MACE-MPA-0 (machine-learned potential) predicts that Hf4O (Fdd2, No. 43) has a softest optical mode frequency at q = 0 (negative if unstable) of 58.22 1/cm.
r2SCAN+U+rVV10 gives BiCrCl6 (C2, No. 5) a Curie–Weiss temperature of -5.0 K.
r2SCAN+rVV10 predicts that RbPuSnSe3 (P21/m, No. 11) has a b-axis electron effective mass of 2.9 m₀ and an electron effective mass along a direction 4° from [101] of 14 m₀.
r2SCAN+rVV10 predicts that Cmcm MgTi2O5(001) on F-43m BN(110) has an ideal work of separation of 2.02 J m-2, a minimum interfacial distance of 1.48 Å and a potential step due to the interface dipole of -1.85 eV.
PET-MAD-S 1.6+D3(BJ) (machine-learned potential) predicts that ordered Si0.5Ge0.5S2 (P21, No. 4) has a bulk modulus B of 17 GPa.
PBEsol predicts that MgCd2Zn5S8 (P3m1) has a long-wavelength index of refraction (isotropic average) of 2.418.
rVV10 predicts that an atomically thin sheet of magnesium iodide (R-3m, No. 166) (1-layer) has a cleavage energy of 0.3 J m-2.
DD-RSH-CAM gives a vanadium-on-zirconium substitution in K2ZrSi3O9 (P63/m, No. 176) a (+/0) thermodynamic transition level above the valence band edge of 2.08 eV, a (+/0) thermodynamic transition level below the conduction band edge of 7.05 eV, a (0/−) thermodynamic transition level above the valence band edge of 4.15 eV, a (0/−) thermodynamic transition level below the conduction band edge of 4.98 eV, a (−/2−) thermodynamic transition level above the valence band edge of 7.66 eV and a (−/2−) thermodynamic transition level below the conduction band edge of 1.46 eV.
r2SCAN gives K2UGeO6 (P42/m, No. 84) a rigidity modulus of 29.7 GPa, a Young's modulus of elasticity of 77.2 GPa, a lateral contraction ratio ν of 0.30, a ρ of 4.96 g/cc, a modulus of hydrostatic compression of 63.1 GPa and a universal anisotropy index A^U of 0.38.
r2SCAN+rVV10 predicts that RhPS (Pbca, No. 61) has a net magnetic moment μ of 0.0 μ_B/atom.
PBEsol predicts that R-phase NiTi (P-3, No. 147) (biaxial ε∥ = +2%, (0001) plane) has an average volume per atom of 13 Å^3/atom. As measured, unstrained NiTi (P-3) has a volume of 13.66 Å³/atom (diffraction).
r2SCAN gives Au5SiSb (P4/mmm, No. 123) a N(EF) with SOC of 0.24 per eV per atom.
r2SCAN predicts that a neutral vacant scandium site in eringaite (calcium scandium silicate) (Sc-rich) has an unrelaxed defect formation energy of 16.15 eV and a net magnetic moment change Δμ of 1 μB.
r2SCAN+rVV10 gives the (10-11) Ti4SiN3 surface (P63/mmc, No. 194) an E_surf of 2.2 J m-2.
HSE06+D3 predicts that C4H12Ag2N4O8Pt (P21/c, No. 14) (under 0.5 GPa pressure) has a calculated energy gap of 2.9 eV.
r2SCAN predicts that Cs2AgAuH6 (I4/mmm, No. 139) has a number of electrons in occupied 1s states per H atom of 1.3 and a VBM-referenced center of mass of the occupied H 1s partial DOS of -2.72 eV.
r2SCAN+rVV10 predicts that Td-WTe2/ML ZrSe2 has a rigid work of separation of 0.262 J m-2, an interlayer spacing at the contact of 3.39 Å, a contact work function of 4.51 eV and a vacuum level shift on adding the 2D layer of 0.666 eV.
r2SCAN gives Ta5B2As (I4/mcm) an As NQCC (absolute value) of 52.9 MHz and a highest NQR transition frequency for As of 26.5 MHz.
r2SCAN+U predicts that CuMgP2O7 (C2, No. 5) has an energy above the ground-state hull of 21 meV atom⁻¹ and a ρ of 3.70 g/cc.
r2SCAN+rVV10 predicts that Rb2LiVS4 (Fddd, No. 70) has a Bader volume averaged over Rb sites of 28.4 Å^3, a Bader volume averaged over Li sites of 3.4 Å^3, a Bader volume averaged over V sites of 9.6 Å^3 and a Bader volume averaged over S sites of 36.8 Å^3.
r2SCAN predicts that cesium hexafluorohafnate (P-3m1, No. 164) has a number of electrons in occupied 5p states per Cs atom of 5.9, a VBM-referenced center of mass of the occupied Cs 5p partial DOS of -3.83 eV, a number of electrons in occupied 5d states per Hf atom of 1.5, a VBM-referenced center of mass of the occupied Hf 5d partial DOS of -1.80 eV, a number of electrons in occupied 2p states per F atom of 5.6 and a VBM-referenced center of mass of the occupied F 2p partial DOS of -0.84 eV.
r2SCAN with spin–orbit coupling gives p-type conduction in Cu2ScGaO4 (P-3m1, No. 164) (remark: The undoped crystal's own electrons and holes change the coefficient by 10 μV/K or more up to 10¹⁸ per cm³ at 900 K, and the second set's often at heavier doping and lower temperature too. Those values hang on the gap, and on giving electrons and holes the same relaxation time. r2SCAN usually makes a gap too narrow. HSE06 gives these bands a gap of 2.50 eV) a (PF/τ)_max (300 K) of 48 ×10¹⁰ W/(m K² s), a (PF/τ)_max (600 K) of 74 ×10¹⁰ W/(m K² s) and a (PF/τ)_max (900 K) of 86 ×10¹⁰ W/(m K² s).
r2SCAN+rVV10 predicts that amorphous As32Se31S19Ge18 (remark: a learned potential made the glass) has an average Born effective charge of As of 0.70 e, an average Born effective charge of Ge of 2.44 e, an average Born effective charge of S of -1.50 e and an average Born effective charge of Se of -1.24 e.
HSE06 with spin–orbit coupling gives Bi2Sn3Se6 (R-3m, No. 166) a 300 K thermoelectric power (TEP) without doping of 114 μV K⁻¹, a 600 K thermoelectric power (TEP) without doping of 120 μV K⁻¹ and a 900 K thermoelectric power (TEP) without doping of 95 μV K⁻¹.